Simulation summary

formula  space group  case  experiment  functional  remark  volume [Å³ per atom]
monoclinic C12H14B2F8N2  P21/c  -  -  r²SCAN+rVV10  -  8.8
trigonal TiP2O6F2  P-3m1  -  -  optB88-vdW  doubtful: it relaxed to a cell whose proportions differ from the given one's by over 8%  12.2
Fe8Al2Si  C2/m  -  -  r²SCAN  -  12.0
trigonal Sn4S4Se3Te  P3m1  -  -  LDA  -  23.7
rhombohedral InCuSi2O6  R3  -  -  PET-MAD-S 1.6+D3(BJ) (machine-learned potential)  -  9.6
trigonal Zn4Hg4S7Se  P3m1  -  -  r²SCAN+rVV10  -  22.8
tetragonal CoLaSi3  I4mm  -  -  r²SCAN  -  16.7
NaAsF6  Fm-3m  -  -  r²SCAN+rVV10  -  15.7
cubic Ga  Pa-3  -  Ga (Cmcm): volume = 18.63 Å³/atom (220 K, diffraction)  GGA-PBEsol  -  18.2
triclinic BiMg3Sb  P-1  -  -  r²SCAN+rVV10  -  30.2
monoclinic MgSbS2I  C2/m  -  -  r²SCAN  -  25.7
monoclinic Cd2SbBr2  P21  -  -  r²SCAN  -  32.2
orthorhombic TaO5As  Pnma  -  -  r²SCAN+rVV10  -  15.7
cubic RuMo7  Im-3m  -  -  r²SCAN  -  15.5
tetragonal GaTiSc  P4/nmm  -  -  r²SCAN  -  19.2
tetragonal TiPbO3  P4mm  +4.5% biaxial strain in the (110) plane  unstrained TiPbO3 (P4mm): volume = 12.63 Å³/atom (diffraction)  LDA  -  12.9
orthorhombic Al2Ga2AsSb3  Fmm2  Amm2 order  -  PET-OMAD-S (machine-learned potential)  -  27.2
A15 V3As  Pm-3n  -  -  r²SCAN  -  13.0
rhombohedral Sn2Cu9Sc  R-3m  -  -  r²SCAN  -  14.2
delafossite TaCuN2  R-3m  -  volume = 12.38 Å³/atom (293 K, diffraction)  r²SCAN  -  12.4
triclinic C16H22Br6F2N2Pb  P-1  -  -  SevenNet-l3i5+D3(BJ) (machine-learned potential)  -  12.0
CePd5Al2  I4/mmm  -  -  r²SCAN  -  16.2
tetragonal ordered Hf1.5Ti0.5Rh  P4mm  -1.5% biaxial strain in the (001) plane  -  SCAN  -  17.2
tetragonal Al3P2Bi  P-4m2  -  -  r²SCAN+D4  -  23.7
CoGa3  P42/mnm  -  volume = 15.64 Å³/atom (diffraction)  r²SCAN+D3  -  15.0
orthorhombic HfRu2Si  Cmcm  -  -  r²SCAN  -  14.9
orthorhombic InPdSr  Pbcm  -  -  r²SCAN  -  25.6
Sr4GeS5  I4  at 1 GPa  -  optB88-vdW  -  26.3
orthorhombic Al3Co3MoTa  Pmm2  -  -  EAM (force field)  -  14.5
monoclinic EuCmZrVO6  Cm  -  -  r²SCAN+U  -  12.8
monoclinic In3AuSr2  Cm  -  -  r²SCAN  -  28.1
cubic BiZnPt  F-43m  -  -  r²SCAN  -  21.4